First-principles data

* AlCrSbO6 (space group P42nm): DFT-HSE06 calculated E$_{g}$ 2.2 eV
* C$_{12}$H$_{7}$Cl$_{3}$ (space group P$\bar{1}$, No. 2): DFT-HSE06 calculated E$_{g}$ 3.9 eV
* VS (space group P$\bar{6}$m2, No. 187): r²SCAN-L calculated E$_{g}$ 0.0 eV
* LaAg$_{2}$Al$_{2}$ (space group P4/nmm, No. 129), (100)-oriented surface, film 13.2 angstroms in thickness: HSEsol calculated E$_{g}$ 0.0 eV
* Ba$_{6}$IrS$_{2}$Br$_{3}$ (space group C2/m, No. 12): DFT-HSE06 calculated E$_{g}$ 0.0 eV
* YGa$_{2}$ (space group Fd$\bar{3}$m, No. 227): MS0 calculated E$_{g}$ 0.0 eV [measured: YGa2 (C32, P6/mmm): band gap 0 eV (a metal, no gap)]
* CdI2-type CoBr$_{2}$, using the Hubbard-U-corrected r2SCAN-rVV10 structure: G0W0 from r²SCAN+U with spin-orbit coupling calculated E$_{g}$ 4.3 eV [measured: CoBr2 (P-3m1): band gap 3.0 eV (film, 1 layer, scanning tunnelling spectroscopy)]
* BaAs$_{2}$ (space group Pc, No. 7): DD-r²SCANH with spin-orbit coupling calculated E$_{g}$ 0.8 eV
* CsBa$_{2}$Sr$_{2}$Ca$_{2}$H$_{5}$S$_{4}$ (space group I4/mmm, No. 139): DD-RSH-CAM with spin-orbit coupling calculated E$_{g}$ 4.2 eV
* RbLiHgF$_{6}$ (space group P312, No. 149): HSEsol calculated E$_{g}$ 0.0 eV
* Sr2GeSe4 (space group Ama2), -2.25% biaxial strain in the (001) plane, other dimensions held: r²SCANh calculated E$_{g}$ 2.6 eV [measured: unstrained Sr2GeSe4 (Ama2): band gap 2.0 eV (optical)]
* ScIn$_{2}$AlN$_{4}$ (space group R$\bar{3}$m, No. 166), (0001) in-plane biaxial strain of +2.4%: DFT-HSE06 calculated E$_{g}$ 2.7 eV
* trirutile MgTa$_{2}$O$_{6}$, biaxially strained by -4.5% in the (001) plane, cell otherwise fixed: DFT-HSE06 calculated E$_{g}$ 4.8 eV [measured: unstrained MgTa2O6 (P42/mnm): band gap 4.28 eV (absorption edge in optical transmission)]
* ScHfAu$_{4}$ (space group C2/m, No. 12), +3% [001]/[010] shear strain: r²SCAN-L calculated E$_{g}$ 0.0 eV
* NiBr$_{3}$ (space group R$\bar{3}$, No. 148): DFT-HSE06 calculated E$_{g}$ 0.0 eV
* CaRhPdP$_{2}$ (space group I$\bar{4}$m2, No. 119): DFT-r2SCAN calculated E$_{g}$ 0.0 eV
* wurtzite BAs (space group P63mc): DFT-HSE06 calculated E$_{g}$ 1.8 eV [measured: BAs (zincblende, F-43m): band gap 1.82 eV]
* Ba$_{2}$Sb (space group I4/mmm, No. 139), -1.5% strain along the [110] axis, no transverse cell relaxation: DFT-HSE06 calculated E$_{g}$ 0.0 eV
* YTi0.375Al0.625O3 (space group Pnma), random alloy: DFT-HSE06 calculated E$_{g}$ 2.4 eV
* C$_{12}$H$_{18}$MoS$_{6}$ (space group P$\bar{1}$, No. 2): DFT-HSE06 calculated E$_{g}$ 1.7 eV
* ZrZnGa (space group F$\bar{4}$3m, No. 216), at the lattice parameters of ZrCuGa: rMS-RPBEl calculated E$_{g}$ 0.0 eV
* Fe$_{3}$Rh$_{2}$ (space group R$\bar{3}$m, No. 166): DFT-r2SCAN calculated E$_{g}$ 0.0 eV
* C$_{20}$H$_{20}$O$_{6}$ (space group P$\bar{1}$, No. 2): DFT-HSE06 calculated E$_{g}$ 4.6 eV
* Sb4S5 (space group P21): N12-SX calculated E$_{g}$ 2.1 eV
* PdCu$_{4}$Ag (space group F$\bar{4}$3m, No. 216): DFT-r2SCAN calculated E$_{g}$ 0.0 eV
* Na$_{5}$BrI$_{4}$ (space group I4/mmm, No. 139): DFT (LDA) calculated E$_{g}$ 3.3 eV
* ZnFe$_{2}$O$_{4}$ (space group R3m, No. 160): DFT-HSE06 calculated E$_{g}$ 2.7 eV [measured: ZnFe2O4 (Fd-3m): band gap 1.96 eV]
* W17O47 (space group P2/m): MS-B86bl calculated E$_{g}$ 0.0 eV
* RbTlRe2O8 (space group P-3m1): DFT-HSE06 calculated E$_{g}$ 4.8 eV
* Fe$_{5}$OsBe$_{4}$Si$_{6}$ (space group P4/mmm, No. 123): DFT-PBEsol calculated E$_{g}$ 0.0 eV
* VNiZn$_{2}$ (space group P4mm, No. 99): DFT-r2SCAN calculated E$_{g}$ 0.0 eV
* NbIr, (001) film, about 10 Å thick, with V for the outermost Nb: DFT-HSE06 calculated E$_{g}$ 0.0 eV